Calculated properties

BaFe2Se3 (Pnma) was studied in BLYP, where its volume equals 27.9 A^3/atom. Experiment gives it a volume of 25.21 Å³/atom (300 K, diffraction).

Within r2SCAN+rVV10, amorphous silicon boron aluminum oxide (Si0.38B0.34Al0.28O1.69) (remark: a learned potential made the glass; the cells have voids) is found to have a mean Born effective charge (BEC) on aluminum atoms of 2.68 e, a mean Born effective charge (BEC) on boron atoms of 2.17 e, a mean Born effective charge (BEC) on oxygen atoms of -1.60 e and a mean Born effective charge (BEC) on silicon atoms of 3.18 e.

Zr3Zn2 (C2/m) was studied in r2SCAN meta-GGA, where its occupation n_4d per Zr atom equals 3.4, its band center ε_4d − EF of occupied Zr states equals -1.55 eV, its occupation n_3d per Zn atom equals 9.9 and its band center ε_3d − EF of occupied Zn states equals -7.25 eV.

Within r2SCAN+U, SrMo3O6(PO4)2 (P21/m) is found to have a r.m.s. amplitude of vibration of strontium parallel to the a axis at 298 K of 0.089 Å, a square root of the b-axis mean-square displacement of Sr at 298 K of 0.124 Å, a 298 K rms displacement ⟨u_c²⟩^(1/2) of strontium atoms of 0.086 Å, a r.m.s. amplitude of vibration of molybdenum parallel to the a axis at 298 K of 0.076 Å, a square root of the b-axis mean-square displacement of Mo at 298 K of 0.074 Å and a 298 K rms displacement ⟨u_c²⟩^(1/2) of molybdenum atoms of 0.071 Å.

Within r2SCAN meta-GGA, BaCuAs2O7 (P21/c) is found to have a K/G of 1.91, a longitudinal sound velocity of 4.44 km/s, a transverse sound velocity of 2.47 km/s, an average speed of sound of 2.75 km/s, a Debye temperature TD of 335 K and a minimum phonon thermal conductivity of 0.87 W/m·K.

Within r2SCAN+SOC, NaAgBe2F6 (C2/c) is found to have a spin-orbit-induced spin splitting in the valence band of 0.00 meV, a linear spin-splitting coefficient for holes of 0.00 eV Å, a conduction band spin-splitting energy of 0.00 meV and a conduction band spin splitting parameter αc of 0.00 eV Å.

alumina (Cmc21) (+1% (001) biaxial strain) was studied in HSE06 hybrid DFT, where its computed lowest direct bandgap equals 5.917 eV. As measured, unstrained Al2O3 (α, R-3c) has a band gap of 8.7 eV (single crystal).

SnS2 on PtSSe was studied in r2SCAN+rVV10 with HSE06 band edges (remark: this method failed a lab check: barrier for holes), where its hole barrier from the bottom layer into the top layer equals 1.385 eV.